Task: estimate the r2SCAN result for VCoGa2 in Pnma.
Answer: volume 13.9 Å³/atom

Q: What does r2SCAN+rVV10 give for SiS2 in P42/nmc?
A: The volume is 20.8 Å³/atom.
In experiments on SiS2 (I-42d), the volume is 21.34 Å³/atom (diffraction).

Task: estimate the HSE06 result for diiron arsenide (Fe2As) in P4/nmm, tetragonal.
Answer: volume 14.7 Å³/atom
Measurements on it find a volume of 13.10 Å³/atom (diffraction).

Task: estimate the HSE06 result for Ba4Ge3O10 in I4/mmm.
Answer: volume 13.1 Å³/atom

Q: What does PET-OMat-S (machine-learned potential) give for Ba2Se3 in I41md, tetragonal?
A: The volume is 33.4 Å³/atom.

Q: What does r2SCAN+U+rVV10 give for C4H8N2NiO6 in P21/c?
A: The volume is 10.1 Å³/atom.
Measurements on C4H8N2NiO6 (P21/c) find a volume of 10.49 Å³/atom (233 K, diffraction).

Task: estimate the r2SCAN result for krauskopfite (BaSi2O4(OH)2·2H2O).
Answer: volume 10.3 Å³/atom
In experiments on it, the volume is 10.32 Å³/atom (diffraction).

Q: What does r2SCAN+SOC give for BiScBa2N6 in P4/mmm, tetragonal (+2.4% uniaxial strain along [110])?
A: The volume is 16.2 Å³/atom.

Task: estimate the r2SCAN+U+rVV10 result for CrIn2F4 in P2/m, monoclinic.
Answer: volume 16.3 Å³/atom

Q: What does r2SCAN give for Ca4Au5Sn3 in Cm?
A: The volume is 23.7 Å³/atom.

Task: estimate the PBEsol result for YGe2NbO6 in Amm2, orthorhombic.
Answer: volume 14.8 Å³/atom

Q: What does PET-MAD-S 1.6 (machine-learned potential) give for Sn2KAs2 in R-3m, rhombohedral?
A: The volume is 28.1 Å³/atom.

Q: What does r2SCAN+rVV10 give for C24H28B2N4Ni in P-1, triclinic?
A: The volume is 9.0 Å³/atom.

Task: estimate the PBEsol result for BaHgAsF in P4/nmm (at 3 GPa).
Answer: volume 21.5 Å³/atom

Q: What does HSE06 give for Fe2CdTe4 in I-4, tetragonal?
A: The volume is 32.5 Å³/atom.

Task: estimate the r2SCAN+rVV10 result for C14H10Cl4FeO2S7 in P-1, triclinic.
Answer: volume 14.0 Å³/atom
As measured, C14H10Cl4FeO2S7 (P-1) has a volume of 14.71 Å³/atom (296 K, diffraction).

Q: What does HSE06 give for BeZnSi2N4 in P21, monoclinic?
A: The volume is 9.3 Å³/atom.

Q: What does optB86b-vdW give for GaBiO3 in I4/m, tetragonal?
A: The volume is 13.6 Å³/atom.

Q: What does r2SCAN+D4 give for MoCeO4Cl in Pc, monoclinic?
A: The volume is 15.6 Å³/atom.
Measurements on it find a volume of 15.71 Å³/atom (297 K, diffraction).

Task: estimate the r2SCAN result for Sr2ZnPBi in Cmc21, orthorhombic.
Answer: volume 29.2 Å³/atom

Task: estimate the PET-OMat-S (machine-learned potential) result for MgHfNiZn in F-43m.
Answer: volume 16.0 Å³/atom

Task: estimate the r2SCAN+rVV10 result for Bi8Se7 in P-3m1, trigonal.
Answer: volume 30.3 Å³/atom

Q: What does r2SCAN+rVV10 give for Ba3LaS4 in Cmmm?
A: The volume is 30.3 Å³/atom.

Task: estimate the r2SCAN result for SnGe5 in Cm (at 0.5 GPa).
Answer: volume 24.5 Å³/atom

Q: What does r2SCAN give for GaCoFeRu in F-43m, cubic?
A: The volume is 12.5 Å³/atom.

Task: estimate the r2SCAN result for Ga5FeHf in P4/mmm, tetragonal.
Answer: volume 16.0 Å³/atom

Task: estimate the HSE06 result for Li2ZnBr2I2 in P1 (+1% uniaxial strain along [010]).
Answer: volume 32.0 Å³/atom

Q: What does r2SCAN give for LiGaSiTeS3 in P1?
A: The volume is 23.6 Å³/atom.

Task: estimate the r2SCAN result for SrRuN3 in P2/m.
Answer: volume 14.6 Å³/atom

Q: What does r2SCAN+rVV10 give for CrCu4Se5 in P-3m1, trigonal?
A: The volume is 19.3 Å³/atom.

Task: estimate the r2SCAN result for ZnHgCd2Se4 in Cm, monoclinic.
Answer: volume 27.4 Å³/atom

Task: estimate the r2SCAN result for NbCu2 in I4/mmm.
Answer: volume 13.7 Å³/atom